{"compound": "O6 Sr1 Ta2", "space_group": "P4/mmm, no. 123", "system": "negative charge carriers (e⁻)", "method": "HSE06 + SOC", "maximum power factor per unit relaxation time (PF/τ) at 300 K [×10¹⁰ W/(m K² s)]": 6.9, "maximum power factor per unit relaxation time (PF/τ) at 600 K [×10¹⁰ W/(m K² s)]": 20, "maximum power factor per unit relaxation time (PF/τ) at 900 K [×10¹⁰ W/(m K² s)]": 34}
{"compound": "SiB5C", "space_group": "Cm", "system": "(010) surface", "method": "DFT (r2SCAN)", "valence band maximum below the vacuum level [eV]": 5.54}
{"compound": "Ni5 Y1", "space_group": "P6/mmm, no. 191", "method": "DFT (r2SCAN)", "mean linear expansion coefficient α at 1000 K [ppm/°C]": 11.8, "mean linear expansion coefficient α at 1300 K [ppm/°C]": 12.0}
{"compound": "Mo1 S4 W1", "space_group": "P-6m2, no. 187", "method": "r2SCAN+rVV10 and r2SCAN", "remark": "signs depend on the cell's orientation", "piezoelectric coefficient d22 [pC/N]": 0.5}
{"compound": "Co3 Ga2 Tb1", "space_group": "P6/mmm, no. 191", "method": "DFT (r2SCAN)", "highest spin magnetic moment μ_spin in any atom-centred sphere with 4f moments left out [μ_B]": 1.85}
{"compound": "CsPt2Se3", "space_group": "R-3m", "method": "r2SCAN+rVV10", "first moment of the normalized cesium partial phonon density of states [cm⁻¹]": 55, "first moment of the normalized platinum partial phonon density of states [cm⁻¹]": 126, "first moment of the normalized selenium partial phonon density of states [cm⁻¹]": 178}
{"compound": "Al3 Ca1 Lu1 O7", "space_group": "P21, no. 4", "method": "DFT (r2SCAN)", "unsigned quadrupole coupling constant (QCC) of Lu [MHz]": 2045, "highest NQR transition frequency for Lu [MHz]": 437}
{"compound": "TlNbI3Br2Cl", "space_group": "Cc", "method": "G0W0 with spin-orbit coupling", "calculated VBM–CBM gap [eV]": 1.49}
{"compound": "cubic SrSnO3 (210) surface", "system": "terminated by half a plane of SrO, with SnO2 beneath, from the bulk band edges", "expt.": "SrSnO3 (Pnma): surface ionisation energy 7.923 eV (film, 11 nm, in situ UPS)", "method": "hybrid DFT (HSE06)", "valence band maximum below the vacuum level [eV]": 5.79}
{"compound": "La2PdCu3P4", "space_group": "P-4m2", "method": "DFT (r2SCAN)", "mean atomic volume [A^3/atom]": 17.0}
{"compound": "Ca4 S5 Sn1", "space_group": "I4, no. 79", "system": "at a temperature of 300 K", "method": "DFT (r2SCAN)", "phonon frequency below which 50% of the heat is carried for a grain size of 100 nm [cm⁻¹]": 120, "phonon frequency below which 90% of the heat is carried for a grain size of 100 nm [cm⁻¹]": 230}
{"compound": "La2InGa2", "space_group": "P4/mbm", "method": "DFT (r2SCAN)", "partial DOS of La 5d states at E_F per eV and La atom": 0.82, "partial DOS of La 4f states at E_F per eV and La atom": 0.084, "partial DOS of In 5s states at E_F per eV and In atom": 0.043, "partial DOS of In 5p states at E_F per eV and In atom": 0.20, "partial DOS of Ga 4s states at E_F per eV and Ga atom": 0.042, "partial DOS of Ga 4p states at E_F per eV and Ga atom": 0.59}
{"compound": "Pt2Si on β-Ga2O3(100)", "method": "r2SCAN with HSE06 band edges", "remark": "this method failed its lab check", "Schottky barrier Φ_n [eV]": 0.45, "Schottky barrier Φ_p [eV]": 3.74}
{"compound": "cubic antiperovskite Ca3SnO", "system": "lithium replacing calcium (Li_Ca)", "method": "r2SCAN with HSE06 band edges", "acceptor level (0/−1) above E_v [eV]": 0.00, "acceptor level (0/−1) below E_c [eV]": 0.37}
{"compound": "Ca2 P3 Pd3", "space_group": "Immm, no. 71", "method": "DFT (r2SCAN)", "ε_2^inter(0.5 eV)": 37, "ε_2^inter(0.75 eV)": 26, "ε_2^inter(1 eV)": 24, "ε_2^inter(1.25 eV)": 16, "ε_2^inter(1.5 eV)": 14, "ε_2^inter(2 eV)": 11}
{"compound": "C5H16NO5P", "space_group": "P-1, no. 2", "method": "hybrid DFT (HSE06)", "calculated lowest direct bandgap [eV]": 7.13, "calculated band-gap energy (incl. SOC) [eV]": 7.13}
{"compound": "P2 Se1 Sr4", "space_group": "Fd-3m, no. 227", "method": "r2SCAN+rVV10", "mean atomic volume [A^3/atom]": 36.8}
{"compound": "Ag3Sb", "space_group": "Pmm2", "method": "PBEsol + SOC", "energy below which phonons contribute half of the electrical resistivity at 77 K [meV]": 5.9}
{"compound": "HfZrVSe6", "space_group": "P3m1", "method": "DFT (PBEsol)", "mean density of states in a window of roughly ±0.2 eV centred on E_F [states/eV per atom]": 0.553, "spin polarisation in the vicinity of the Fermi level [%]": 44.24, "largest atomic spin magnetic moment [μ_B]": 1.700}
{"compound": "Au1 Ga3 Y2", "space_group": "Fmmm, no. 69", "method": "DFT (r2SCAN)", "4d-projected electron count per Y site in the occupied bands": 2.0, "centre of gravity of the occupied Y 4d states with respect to the Fermi energy [eV]": -2.48, "5d-projected electron count per Au site in the occupied bands": 9.5, "centre of gravity of the occupied Au 5d states with respect to the Fermi energy [eV]": -5.31, "4s-projected electron count per Ga site in the occupied bands": 1.1, "centre of gravity of the occupied Ga 4s states with respect to the Fermi energy [eV]": -7.07}
{"compound": "Fe2TeSe", "space_group": "P4mm", "method": "r2SCAN+rVV10", "energy per unit area required to peel a layer from the bulk [meV/Å²]": 21.0, "E_exfol/atom [meV/atom]": 79, "ionization potential (IP) of the isolated layer [eV]": 4.74, "electron affinity of the monolayer [eV]": 4.57}
{"compound": "K2CdZn2O4", "space_group": "C2/m", "method": "DFT (r2SCAN)", "calculated lowest direct bandgap [eV]": 1.64}
{"compound": "Ag1 Rb2 Se4 V1", "space_group": "Fddd, no. 70", "method": "r2SCAN+rVV10", "average QTAIM atomic volume of Rb [Å^3]": 28.3, "average QTAIM atomic volume of Ag [Å^3]": 22.7, "average QTAIM atomic volume of V [Å^3]": 10.6, "average QTAIM atomic volume of Se [Å^3]": 37.7}
{"compound": "Ca2 K3 O6 Pd1", "space_group": "C2/m, no. 12", "method": "DFT (r2SCAN)", "N(E_F) [per eV per atom]": 0.61}